Simulation summary

Calculations on Bi6ZnO16S2 (C2) with r2SCAN shifted to the HSE06 gap yield an onset of direct absorption at 1 per μm of 4.38 eV, a computed onset above band gap of 0.16 eV, an onset of direct absorption at 10 per μm of 5.24 eV, a direct absorption at 589 nm of 0.00 per μm and an efficiency of an ideal solar cell 0.5 μm thick by direct absorption of 0.0 %.
Calculations on MoCaBa2O6 (C2/m) with HSE06 yield a computed least direct gap of 3.55 eV and a computed band gap with spin-orbit coupling of 3.54 eV.
Calculations on Mg4KSb3 (P4/mmm) (at 2 GPa) with r2SCAN yield a volume of 28.5 Å³/atom.
With r2SCAN+rVV10, we obtain for F-43m CdS(100) on Amm2 BaTiO3(100), fit 3 a work of separation of 1.07 J/m², a shortest distance across of 2.31 Å and an interface dipole of -0.0557 eV.
Calculations on Th2S3-type Ti2O3 with the study of doping limits (r2SCAN, against HSE06's band edges) yield a n-type doping limit below the conduction-band bottom of -0.83 eV and a p-type doping limit above the valence-band top of -1.24 eV.
Calculations on Cr2Te2Se (R-3m) with r2SCAN+rVV10 yield an elastic constant (C11) of 106 GPa, an elastic constant (C12) of 26.0 GPa, an elastic constant (C13) of 19.5 GPa, an elastic constant (C33) of 36.6 GPa, an elastic constant (C44) of 16.0 GPa and an elastic constant (C14) of -6.7 GPa.
Calculations on Al2Ba2Ge2P (C2/m) with r2SCAN yield a states at the Fermi level of 0.55 per eV per atom.
Calculations on the XPS Se 3d5/2 signal of ordered W0.5Mo0.5Se2 (P-6m2) with HSE06 yield a binding energy from the valence band top of 53.42 eV.
With r2SCAN+U, we obtain for MoFe3Sr4O12 (P4/mmm) an other spins edge below the valence band top of 0.28 eV and an other spins edge above the conduction band bottom of 0.91 eV.
Calculations on ordered Ba0.5Sr0.5Te(11-20) surface (R3m) (9.4 Å film) with r2SCAN+D4 yield a surface ionization energy of 4.40 eV.
Calculations on ScRh2PtB (P4/mmm) (on the lattice of ScRh2NiB) with MS0 yield a density of states within about 0.2 eV of the Fermi level of 0.076 states/eV per atom.
Calculations on CuPd5Ti2 (I4/mmm) with r2SCAN yield a quadrupole coupling size (Cu) of 19.1 MHz and a highest NQR line (Cu) of 9.55 MHz.
Calculations on In3CuSr (I4mm) with r2SCAN yield a volume of 24.9 Å³/atom.
Calculations on kingite (Al3(PO4)2F3·7H2O) with r2SCAN+rVV10 yield a shear modulus of 33.0 GPa, a Young's modulus of 83.2 GPa, a Poisson ratio of 0.26, a density of 2.41 g/cm³, a hydrostatic bulk modulus of 54.8 GPa and a universal anisotropy index of 0.80.
With r2SCAN+rVV10, we obtain for C10HgMn2O10 (P-1) (+1.5% biaxial strain in the (010) plane) a lattice constant a of 6.180 Å, a lattice constant b of 6.080 Å, a lattice constant c of 9.384 Å, a density of 2.837 g/cm³, a mean distance to the nearest neighbour of 1.267 Å and a shortest distance from O to its first shell of neighbours of 1.144 Å. Measurements on C10HgMn2O10 (P-1) find a = 6.325 Å (single crystal, single-crystal X-ray diffraction, on the paper's own axes).
With r2SCAN, we obtain for the 119Sn Mössbauer effect in Sn3Ca2Sr5N2 (Cmmm) a mean isomer shift against CaSnO3 or SnO2 of 1.97 mm/s.